DFT results

non-crystalline Sb₀.₄₈Te₀.₃₇Si₀.₁₅ by r²SCAN+rVV10 (remark: a learned potential made the glass) -> gravimetric density 5.482 g/cm3, E-modulus 25.012 GPa, average coordination number 2.890, average nearest-neighbor bond length 2.772 Å, formation energy E_f 0.071 eV/atom
BaS₂ in Immm, #71 by DFT-PBEsol (remark: without LO-TO splitting) -> top zone-centre optical mode 470 cm-1; vs measured: BaS2 (C2/c): highest zone-centre phonon = 474 cm⁻¹ (nanostructure, Raman)
SbInSe2 in Cm by PET-OMAD-S (machine-learned potential) -> ΔH_f -0.26 eV/atom
RhGeTe₃ in R3̄, #148, I_Te center, in the growth that favours it most by r²SCAN+rVV10 with HSE06 band edges -> defect formation energy at the valence band maximum (q = +1) 1.41 eV, defect formation energy at the valence band maximum (q = 0) 1.94 eV, defect formation energy at the valence band maximum (q = -1) 2.50 eV
ScMg₃Zr₂ in C2/m, #12 by DFT-r2SCAN -> width of the photon-energy range with hyperbolic dispersion 0.00 eV, mean interband ε″ (800–2500 nm) 47
ordered K₁.₅Na₀.₅CrO₄ in C2/c, #15 by DFT-r2SCAN -> one-dimensional r.m.s. amplitude of vibration of potassium atoms at 298 K 0.147 Å, one-dimensional r.m.s. amplitude of vibration of sodium atoms at 298 K 0.119 Å, one-dimensional r.m.s. amplitude of vibration of chromium atoms at 298 K 0.103 Å, one-dimensional r.m.s. amplitude of vibration of oxygen atoms at 298 K 0.160 Å
LaAuZnGe₂ in I4̄m2, #119 by DFT-r2SCAN -> Ge–Ge nearest-neighbor distance 2.47 Å, shortest Au–Ge bond length 2.60 Å, shortest Zn–Ge bond length 2.60 Å, shortest La–Ge bond length 3.35 Å
wurtzite GaN in P6₃mc, #186, C_N–Al_Ga complex by DFT-HSE06 -> M_tot (q = +3) 0 μ_B, M_tot (q = 0) 1 μ_B, M_tot (q = -1) 0 μ_B